r²SCAN gives Sm(HCO$_2$)$_3$ (samarium(III) formate) (R3m) an average volume per atom of 10 Å^3/atom. Experiment gives Sm(HCO2)3 (R3m) a volume of 9.81 Å³/atom (293 K, diffraction). WC predicts that MnNiGe (P6$_3$/mmc) (spins parallel) has an average volume per atom of 12 Å^3/atom. r2SCAN+U+rVV10 gives CsMgFe$_2$I$_8$ (P1) a magnitude of e²qQ/h at the Mg site of 1.49 MHz and a highest nuclear quadrupole resonance frequency of magnesium of 0.440 MHz. r2SCAN+rVV10 gives Cs$_3$SbO$_3$ (P2$_1$3) a 5p-projected electron count per Cs site in the occupied bands of 5.9, a DOS-weighted average of E − E$_{VBM}$ over occupied Cs 5p states of -7.80 eV, a 5s-projected electron count per Sb site in the occupied bands of 1.2, a DOS-weighted average of E − E$_{VBM}$ over occupied Sb 5s states of -6.13 eV, a 5p-projected electron count per Sb site in the occupied bands of 1.8 and a DOS-weighted average of E − E$_{VBM}$ over occupied Sb 5p states of -2.62 eV.